First-principles data

DySbTe (P4/nmm) was studied in DFT-PBE, where its volume equals 28.3 Å³ per atom.
When NaI (Fm-3m) is measured, the volume is 33.90 Å³/atom (diffraction). NaCl-type NaI was studied in PET-OMAD-S (machine-learned potential), where its volume equals 32.9 Å³ per atom.
Within DFT-PBE, Mo$_2$Mn$_4$ZnAl (R-3m, No. 166) is found to have a volume of 12.8 Å³ per atom.
Experimentally, LuAu2In (Fm-3m) has a volume of 19.84 Å³/atom (diffraction). Within DFT-PBEsol, L21 LuAu$_2$In is found to have a volume of 19.7 Å³ per atom.
Within DFT-r2SCAN, ZrAgAl (F-43m, No. 216) is found to have a volume of 20.8 Å³ per atom.
Th2RhIrSi2 (P-6m2) was studied in DFT-r2SCAN, where its volume equals 20.8 Å³ per atom.
LuSbO$_4$ (I4$_1$/a, No. 88) was studied in DFT-r2SCAN, where its volume equals 12.1 Å³ per atom.
Experiment gives FeBO3 (R-3c) a volume of 8.95 Å³/atom (diffraction). Within DFT-r2SCAN, FeBO$_3$ (P6$_3$22, No. 182) is found to have a volume of 9.1 Å³ per atom.
Within rigid-ion Morse (force field), ordered Sn$_{0.5}$Ge$_{0.5}$O$_2$ (I4$_1$/a, No. 88) is found to have a volume of 10.9 Å³ per atom.
Experimentally, PtS (P42/mmc) has a volume of 18.36 Å³/atom (diffraction). PtS (P42/mmc) was studied in DFT-PBEsol, where its volume equals 18.3 Å³ per atom.
In experiments on YbAu2In (Fm-3m), the volume is 20.18 Å³/atom (diffraction). Within DFT-r2SCAN, YbAu2In (Fm-3m) is found to have a volume of 20.9 Å³ per atom.
In experiments on ZnTe (F-43m), the volume is 28.08 Å³/atom (diffraction). Within DFT-PBEsol, ZnTe (F-43m) is found to have a volume of 27.9 Å³ per atom.
In experiments on unstrained AlN (P63mc), the volume is 10.43 Å³/atom (diffraction). wurtzite AlN (P6$_3$mc, No. 186) (ε_[1-100] = +2.4%, uniaxial) was studied in DFT-PBE, where its volume equals 10.8 Å³ per atom.
Sr$_3$Mn$_2$As$_3$H (P-62m, No. 189) was studied in DFT-r2SCAN, where its volume equals 25.1 Å³ per atom.
Li2InSbS4 (P2/c) was studied in DFT-r2SCAN, where its volume equals 19.6 Å³ per atom.
Within PET-OMat-S (machine-learned potential), layered LiRhO$_2$ (R-3m, No. 166) (ε_[11-20] = +0.8%, uniaxial) is found to have a volume of 9.7 Å³ per atom.
Within r²SCAN+rVV10, Ca3C2H2(CN2) (Cm) is found to have a volume of 14.4 Å³ per atom.
zinc-blende AlP (F-43m, No. 216) (external pressure of 6 GPa) was studied in DFT-PBEsol, where its volume equals 19.2 Å³ per atom.
Within r²SCAN+D4, Bi$_2$AcO$_4$I (P4/mmm, No. 123) is found to have a volume of 20.0 Å³ per atom.
Ti$_5$O$_7$ (C2/m, No. 12) was studied in DFT-r2SCAN, where its volume equals 10.1 Å³ per atom.
Be$_2$PtS$_3$ (P-4m2, No. 115) was studied in DFT-r2SCAN, where its volume equals 15.8 Å³ per atom.
Experiment gives TlO4Cl (F-43m) a volume of 18.36 Å³/atom (diffraction). Within DFT-r2SCAN, TlO$_4$Cl (F-43m, No. 216) is found to have a volume of 17.9 Å³ per atom.
As measured, unstrained YZn (Pm-3m) has a volume of 22.90 Å³/atom (diffraction). Within DFT-PBE, B2 YZn (Pm-3m, No. 221) (-2% isotropic strain within the (001) plane) is found to have a volume of 22.0 Å³ per atom.
Within DFT-r2SCAN, Pt$_2$CuAl (Pmmn, No. 59) is found to have a volume of 13.8 Å³ per atom.
Sr$_2$ScNbO$_6$ (P2$_1$/c, No. 14) was studied in DFT-r2SCAN, where its volume equals 13.1 Å³ per atom.
As measured, CsCl (Pm-3m) has a volume of 34.84 Å³/atom (diffraction). alpha-CsCl (Pm-3m) was studied in PET-OMAD-S (machine-learned potential), where its volume equals 33.5 Å³ per atom.
Within DFT-r2SCAN, Ta$_2$V$_2$Fe$_3$ (P6/mmm, No. 191) is found to have a volume of 13.5 Å³ per atom.
When AlSb (F-43m) is measured, the volume is 28.86 Å³/atom (diffraction). Within DFT (LDA), zinc-blende AlSb is found to have a volume of 28.5 Å³ per atom.
Within DFT-r2SCAN, Hf$_2$PbC (P6$_3$/mmc, No. 194) is found to have a volume of 17.9 Å³ per atom.
In the lab, CsCuZrSe3 (Cmcm) shows a volume of 26.32 Å³/atom (153 K, diffraction). Within DFT-PBE, CsCuZrSe3 (Cmcm) is found to have a volume of 27.5 Å³ per atom.
Within DFT-r2SCAN, PdPtCuZn (F-43m, No. 216) is found to have a volume of 13.6 Å³ per atom.
Sr$_2$GeS$_4$ (P2$_1$, No. 4) was studied in DFT-PBE, where its volume equals 26.2 Å³ per atom.